Q: What does r2SCAN give for AgSc5S8 in F-43m?
A: The vibrational entropy (50 K) is 34 J/(mol K), the vibrational entropy (100 K) is 115 J/(mol K), the vibrational entropy (200 K) is 276 J/(mol K), the vibrational entropy (298 K) is 396 J/(mol K), the vibrational entropy (600 K) is 626 J/(mol K) and the vibrational entropy (1000 K) is 802 J/(mol K).

Q: What does PET-OMAD-S (machine-learned potential) give for NbAs (niobium monoarsenide) in I4₁md?
A: The mean linear thermal expansion coefficient at 300 K is 7.530 10⁻⁶/K, the mean Grüneisen parameter at 300 K is 1.553, the heat capacity at constant pressure at 300 K is 46.56 J/(mol K) and the entropy at 298.15 K is 57.62 J/(mol K).
In the lab, NbAs (I41md) shows a heat capacity of 46.08 J/(mol K) (Weyl semimetal phase, single crystal, 300 K, thermal relaxation calorimetry).

Task: estimate the r2SCAN+U result for Mg3Cr2Si3O12 in Ia-3d.
Answer: isochoric heat capacity (50 K) 28 J/(mol K), isochoric heat capacity (100 K) 110 J/(mol K), isochoric heat capacity (200 K) 252 J/(mol K), isochoric heat capacity (298 K) 336 J/(mol K), isochoric heat capacity (600 K) 442 J/(mol K) and isochoric heat capacity (1000 K) 476 J/(mol K)

Task: estimate the r2SCAN result for Pt₃Si₄TaY₂ in P4̄m2.
Answer: energy above hull 73 meV/atom, cohesive energy 6.21 eV/atom, states at Fermi level 0.39 per eV per atom, unenhanced Sommerfeld coefficient 9.2 mJ/(mol K²), density 9.94 g/cm³ and formation energy with spin-orbit coupling -1.017 eV/atom